Ca2GeS4 in No. 11 by MACE-MPA-0 (machine-learned potential) (remark: without LO-TO splitting) => ω_max(Γ) 400 cm^-1
alpha-MgCl2 in No. 166, +5.4% shear strain between [1-100] and [11-20] by optPBE-vdW (remark: without LO-TO splitting) => ω_max(Γ) 342 cm^-1
ZrVCu in Imma by PET-OMat-S (machine-learned potential) (remark: without LO-TO splitting) => ω_max(Γ) 275 cm^-1
Bi4MnSe7 in No. 8 by r2SCAN+rVV10 (remark: has imaginary modes; without LO-TO splitting) => ω_max(Γ) 216 cm^-1
SrNi2Al9 in No. 191 by r²SCAN (remark: without LO-TO splitting) => ω_max(Γ) 460 cm^-1
Pb3SnSTe3 in R3m by GGA-PBEsol (remark: without LO-TO splitting) => ω_max(Γ) 181 cm^-1
CaZnO2 in No. 62 by GGA-PBEsol (remark: without LO-TO splitting) => ω_max(Γ) 611 cm^-1
Lu2Si2O7 in Fd-3m by MACE-MPA-0 (machine-learned potential) (remark: without LO-TO splitting) => ω_max(Γ) 794 cm^-1
Ge2N2O in Cmc21, +0.8% biaxial strain in the (001) plane by r²SCAN (remark: without LO-TO splitting) => ω_max(Γ) 909 cm^-1
SrCuGaN in No. 129 by GGA-PBEsol (remark: without LO-TO splitting) => ω_max(Γ) 708 cm^-1
Hf3TaO in No. 221 by PET-OMat-S (machine-learned potential) (remark: without LO-TO splitting) => ω_max(Γ) 459 cm^-1
C32H22Br2O2 in P-1, at 2 GPa by rVV10 (remark: without LO-TO splitting) => ω_max(Γ) 3155 cm^-1
monoclinic BaBiO3 in No. 12 by r²SCAN (remark: without LO-TO splitting) => ω_max(Γ) 516 cm^-1 [expt.: highest zone-centre phonon = 570 cm⁻¹ (monoclinic distorted perovskite, Raman scattering)]
MgPSe2S in No. 12 by r2SCAN+rVV10 (remark: without LO-TO splitting) => ω_max(Γ) 559 cm^-1
Pb3Se4 in No. 12, on the lattice of Sn3Se4 by r²SCAN (remark: without LO-TO splitting) => ω_max(Γ) 162 cm^-1
HfGa2Al in No. 139 by HSE (remark: without LO-TO splitting) => ω_max(Γ) 338 cm^-1
BaCaOS in No. 186 by HSE (remark: without LO-TO splitting) => ω_max(Γ) 550 cm^-1
FeUO4 in No. 29 by r2SCAN+U (remark: without LO-TO splitting) => ω_max(Γ) 735 cm^-1
Ge4S3Te in No. 12 by GGA-PBEsol (remark: without LO-TO splitting) => ω_max(Γ) 213 cm^-1
HfCu2 in No. 191 by r²SCAN (remark: without LO-TO splitting) => ω_max(Γ) 242 cm^-1
Li3TaO4 in No. 12, +2% biaxial strain in the (001) plane, other dimensions held by GGA-PBEsol (remark: without LO-TO splitting) => ω_max(Γ) 732 cm^-1
Ca12Al14O33 in No. 82 by MS2 (remark: without LO-TO splitting) => ω_max(Γ) 932 cm^-1
Ga5As4Sb in No. 44, on the lattice of Al5As4Sb by PET-OMAD-S (machine-learned potential) (remark: without LO-TO splitting) => ω_max(Γ) 251 cm^-1
Sc6PtAl2 in No. 189 by MACE-MPA-0 (machine-learned potential) (remark: without LO-TO splitting) => ω_max(Γ) 209 cm^-1
WHfS4 in No. 187 by r2SCAN+D3(BJ) (remark: without LO-TO splitting) => ω_max(Γ) 417 cm^-1
CuNbO3 in C2/m, -2% biaxial strain in the (001) plane by MACE-MPA-0+D3(BJ) (machine-learned potential) (remark: without LO-TO splitting) => ω_max(Γ) 866 cm^-1
Hf6Al6N in Fd-3m by r²SCAN (remark: without LO-TO splitting) => ω_max(Γ) 447 cm^-1
GdGaO3 in No. 167, on the lattice of GdAlO3 by HSE (remark: without LO-TO splitting) => ω_max(Γ) 841 cm^-1
cotunnite-type SnCl2 by r2SCAN+rVV10 (remark: without LO-TO splitting) => ω_max(Γ) 254 cm^-1
Sr6HfO8 in Fm-3m by HSE (remark: without LO-TO splitting) => ω_max(Γ) 589 cm^-1
In6GaN6Sb in R3m by PET-OMAD-S (machine-learned potential) (remark: without LO-TO splitting) => ω_max(Γ) 587 cm^-1
Pt3Zn2Al in No. 65 by r²SCAN (remark: without LO-TO splitting) => ω_max(Γ) 337 cm^-1